First-principles data

When Co3Ni4 in I4/mmm, no. 139 is calculated with r2SCAN, the V/N is 11 Å³/atom.

When TiIr2Al8 in Immm, no. 71 is calculated with r2SCAN, the V/N is 15 Å³/atom.

We ran LDA on ordered Ba0.5Sr0.5C2 in Cm, no. 8 (periodic 1/1 multilayer) and found that its V/N is 20 Å³/atom.

We ran r2SCAN+rVV10 on ordered SrTe0.5Se2.5 in P2_12_12, no. 18 and found that its V/N is 27 Å³/atom.

We ran HSE06 on MgNbNi2 in Fm-3m and found that its V/N is 14 Å³/atom.

When Co6InN3 in Pmm2, no. 25 is calculated with r2SCAN, the V/N is 15 Å³/atom.

When TlAg2GaTe4 in I-4, no. 82 is calculated with r2SCAN+rVV10, the V/N is 32 Å³/atom.

When ordered In0.2Ga0.8P0.4Sb0.6 in R3m, no. 160 (at 4 GPa) is calculated with r2SCAN, the V/N is 25 Å³/atom.

We ran r2SCAN on Au3Ti10N9 in R-3m and found that its V/N is 11 Å³/atom.

We ran r2SCAN on Ca2Au2Pb in P4/mbm, no. 127 and found that its V/N is 25 Å³/atom. In the lab, it shows a volume of 24.72 Å³/atom (293 K, diffraction).

We ran PET-MAD-S 1.6 (machine-learned potential) on CsK2P in Fm-3m and found that its V/N is 33 Å³/atom.

When Sc3C2O in Immm, no. 71 (NSP calculation) is calculated with r2SCAN, the V/N is 12 Å³/atom.

We ran MACE-MPA-0 (machine-learned potential) on strontium digallide in P6/mmm, no. 191 ([1-100] axis strained uniaxially by +3%) and found that its V/N is 27 Å³/atom.

We ran r2SCAN on Ti2SiAsTe2 in P-4m2, no. 115 and found that its V/N is 22 Å³/atom.

We ran r2SCAN-L on A15 Ti3Ir in Pm-3n, no. 223 ([110] axis strained uniaxially by +1.5%) and found that its V/N is 16 Å³/atom. As measured, unstrained Ti3Ir (Pm-3n) has a volume of 15.71 Å³/atom (diffraction).

We ran r2SCAN on Y2Ir3PdSi4 in P-4m2 and found that its V/N is 17 Å³/atom.

When ordered AlP0.2Sb0.8 in R3m, no. 160 (at 3 GPa) is calculated with LDA, the V/N is 26 Å³/atom.

When Ir3Cu in P6_3/mmc, no. 194 (NSP calculation) is calculated with r2SCAN, the V/N is 14 Å³/atom.

We ran r2SCANh on ZnMoN2 in P6_3mc, no. 186 and found that its V/N is 10 Å³/atom.

When Zr4Al2S in C2/m, no. 12 is calculated with r2SCAN, the V/N is 20 Å³/atom.

We ran r2SCAN on Mg5Al in P1, no. 1 and found that its V/N is 21 Å³/atom.

We ran r2SCAN on V4MoAl in P4/mmm and found that its V/N is 14 Å³/atom.

We ran r2SCAN on Sr2Pd3GaSb4 in P-4m2, no. 115 and found that its V/N is 24 Å³/atom.

We ran r2SCAN+rVV10 on KHoO2 in R-3m, no. 166 and found that its V/N is 16 Å³/atom.